Calculated properties

[r2SCAN+rVV10] U2MnRb2S6 [C2/m, #12]: net magnetic moment = 0.8 μB per atom
[GAM] L12 Pt3V, uniaxial strain ∥ [001]: -1.5%: net magnetic moment = 0.3 μB per atom [expt.: unstrained Pt3V (Pm-3m): saturation moment per atom 0.025 μB (4.2 K, high-field magnetization to 150 kOe)]
[r2SCAN] BiPd14Mn [P4/mmm, #123]: net magnetic moment = 0.4 μB per atom
[r2SCAN+rVV10] MnN2O2 [P-3m1, #164]: net magnetic moment = 0.6 μB per atom
[r2SCAN+U] SnCu2TlF8 [P-1, #2]: net magnetic moment = 0.1 μB per atom
[r2SCAN] AlZn3Zr3 [Imm2, #44]: net magnetic moment = 0.1 μB per atom
[r2SCAN] C2H6TeI2 [C2/c, #15]: net magnetic moment = 0.0 μB per atom
[r2SCAN] SnVS2Se2 [Pm, #6], 2D sheet, 2 layers thick: net magnetic moment = 0.2 μB per atom
[r2SCAN] Nb6Mo5Ir [Immm]: net magnetic moment = 0.0 μB per atom
[r2SCAN] double perovskite IrCoLa2O6: net magnetic moment = 0.4 μB per atom
[r2SCAN] ZrSiTe [P4/nmm, #129]: net magnetic moment = 0.0 μB per atom
[r2SCAN+U] VTiO3 [R-3, #148]: net magnetic moment = 0.0 μB per atom
[r2SCAN+U] Mo4CoK4O15 [P-1, #2]: net magnetic moment = 0.0 μB per atom
[LDA] BiGd2O2 [I4/mmm, #139], uniaxial strain ∥ [001]: +1%: net magnetic moment = 2.8 μB per atom
[r2SCAN] RhSr2C2 [P-3m1, #164]: net magnetic moment = 0.0 μB per atom
[r2SCAN] TiCu2Te3 [C2/m, #12]: net magnetic moment = 0.0 μB per atom
[r2SCAN] Mn5V6Si [Immm, #71]: net magnetic moment = 0.1 μB per atom
[r2SCAN] TaSrN2 [R-3m, #166]: net magnetic moment = 0.0 μB per atom
[r2SCAN] ZrMn2O6 [P-31m], on the lattice of TiMn2O6: net magnetic moment = 0.7 μB per atom
[r2SCAN] Li2CoN [Immm]: net magnetic moment = 0.0 μB per atom
[rev-vdW-DF2] PdThS2 [P3m1]: net magnetic moment = 0.0 μB per atom
[r2SCAN] Cr11NiS16 [C2/m, #12]: net magnetic moment = 0.4 μB per atom
[r2SCAN+U] MgFeAlO4 [P4122]: net magnetic moment = 0.0 μB per atom [expt.: MgFeAlO4 (spinel, Fd-3m): saturation moment per atom 0.043 μB]
[BEEF-vdW] CoCu2Br4 [I-42m, #121]: net magnetic moment = 0.4 μB per atom